Be-doped BAs (10^18.1 cm⁻³) grown at 900 °C with an anion share of 1 by HSE (25% exact exchange, 33% in cubic BN) defect energies in mass action => log10 of the holes per cm³ 17.93, supersaturation -0.412 eV
colquiriite lithium calcium aluminium fluoride by DFT-r2SCAN => volume 11.6 Å³/atom; vs expt.: volume = 11.63 Å³/atom (diffraction)
tantalum tungsten nitride Ta<sub>2</sub>WN<sub>3</sub> [#189] by DFT-PBEsol => lowest optical phonon at the zone centre (negative if imaginary) 147.8 cm⁻¹
AlIn<sub>2</sub>P<sub>2</sub>As [#156] by PBEsol+D3(BJ) => theoretical smallest direct gap 0.538 eV
potassium palladium oxide K<sub>2</sub>Pd<sub>3</sub>O<sub>6</sub> [#2] by DFT-r2SCAN => density 5.23 g/cm³, energy above competing phases 67 meV/atom, cohesive energy 3.68 eV/atom
w-BN [P63mc], +2.25% shear strain between [11-20] and [0001] by PET-OMAD-S (machine-learned potential) => mean lattice thermal conductivity at 300 K 659.9 W/(m K), lattice thermal conductivity across the c axis at 300 K 678.2 W/(m K), lattice thermal conductivity along the c axis at 300 K 623.2 W/(m K), mean lattice thermal conductivity at 300 K with a single isotope of each element 1138 W/(m K); vs expt.: unstrained BN (cubic, F-43m): thermal conductivity = 6 W/(cm K) (300 K); unstrained BN (hexagonal, P63/mmc): thermal conductivity = 400 W/(m K) (in the basal plane), thermal conductivity = 1.7 W/(m K) (polycrystal, along c, 298 K, pyrolytic BN, textured)
ordered WGe<sub>0.25</sub>Si<sub>1.75</sub> [#6], (001)-plane biaxial strain: +0.8% by MACE-MPA-0 (machine-learned potential) => energy relative to the unstrained cell 3.394 meV/atom, mean in-plane stress, positive in tension 4.880 GPa
ZnSe doped to 10^17.25 cm⁻³ with nitrogen and grown at 600 °C in 10^0 bar of hydrogen with the anion chemical potential a fraction 0 of the way from the anion-poor to the anion-rich limit by r²SCAN => log10 of the holes per cm³ 16.30, log10 of the solubility per cm³ 19.48, supersaturation -0.394 eV
rubidium platinum iodide Rb<sub>2</sub>PtI<sub>4</sub> [#123] by DFT-HSE06 => theoretical least direct gap 2.37 eV
CdTlO<sub>2</sub>F [#166] by rev-vdW-DF2 => density 8.06 g/cm³, energy above competing phases 72 meV/atom
Cu<sub>5</sub>Sn intermetallic [#155], wavelength: 633, thickness: 10 by DFT-PBE => chroma C* 5, share of sunlight that a flat surface absorbs 26 %, share of daylight that a film 10 nm thick passes 32 %, width of the hyperbolic range of photon energy 0.00 eV
TaHfCN [#123] by DFT-PBEsol => formation energy -1.23 eV/atom
calcium difluoride [#225] by DFT-PBEsol => lowest optical phonon at the zone centre (negative if imaginary) 252.9 cm⁻¹, mean lattice thermal conductivity at 300 K 9.435 W/(m K), mean lattice thermal conductivity at 300 K with a single isotope of each element 9.481 W/(m K); vs expt.: thermal conductivity = 10 W/(m K) (295 K)
ordered Rb<sub>0.5</sub>K<sub>0.5</sub>AuS<sub>3</sub> [#5] by DFT-HSE06 => theoretical band gap 2.74 eV
antifluorite diberyllium carbide, (001)-plane biaxial strain: +0.8% by HSE06@PBE => theoretical smallest direct gap 4.934 eV
palladium platinum bromide PdPtBr<sub>4</sub> [#148] by r²SCAN+rVV10 => net magnetic moment 0.00 μB/atom
hexagonal BiPO4 [P3121] by G0W0 from r²SCAN (with r²SCAN's spin-orbit coupling added) => theoretical least direct gap by G0W0 with spin-orbit coupling 6.05 eV, theoretical excess of the least direct gap over the band gap by G0W0 with spin-orbit coupling 0.11 eV
potassium gold tin sulfide K<sub>2</sub>Au<sub>2</sub>SnS<sub>4</sub> [#2] by r²SCAN+rVV10 => theoretical Kane energy of the transition across the least direct gap 0.00 eV
ordered Mg<sub>0.75</sub>Zn<sub>0.25</sub>O [#221] by DFT-PBEsol => theoretical smallest direct gap 3.388 eV
Ba<sub>2</sub>SiP<sub>4</sub> [#122] by DFT-HSE06 => theoretical least direct gap 1.95 eV
SnGeS4, sheet by DFT-PBE => lattice constant a 5.166 Å, height between the outermost atoms 2.953 Å
BaMnIrO6 [Ima2] by r²SCAN+U => density 6.58 g/cm³, states at Fermi level 0.31 per eV per atom
strontium lanthanum technetium hydride SrLaTcH<sub>6</sub> [#156] by DFT-r2SCAN => net magnetic moment 0.00 μB/atom
potassium nickel sulfide KNi<sub>2</sub>S<sub>2</sub> [#139] by DFT-PBE => largest atomic moment 0.61 μB, magnetisation 0.00 T, size of the spin polarisation at Fermi level 0.0 %, lead of parallel spins over the best other order -8 meV per magnetic atom
Na3NiF6 [P-1] by r²SCAN+U => density 3.32 g/cm³
MoSi<sub>3</sub>C<sub>4</sub> [#156], (11-20)-oriented surface, 6.2 Å thick layer by rev-vdW-DF2 (remark: doubtful: the gap is so narrow that the bands may be crossed or inverted) => theoretical band gap 0.11 eV
In2TeSe2 [R3m] by r²SCAN+rVV10 => theoretical band gap 0.00 eV
bismuth vanadium oxide Bi<sub>2</sub>VO<sub>5</sub> [#107] by r²SCAN+U => largest atomic moment 0.70 μB, magnetisation 0.00 T, lead of parallel spins over the best other order -23 meV per magnetic atom
Zr<sub>5</sub>Sb<sub>3</sub>As [#193] by DFT-r2SCAN => density 7.76 g/cm³, cohesive energy 5.27 eV/atom, states at Fermi level 0.64 per eV per atom
WGeTi [#107] by DFT-r2SCAN => volume 15.5 Å³/atom
AlIn2GaAs2P2 [Pmm2] by DFT-PBEsol => volume 24.0 Å³/atom
Lu2TaW2Si4 [P21/c] by DFT-PBE => shear modulus 106.6 GPa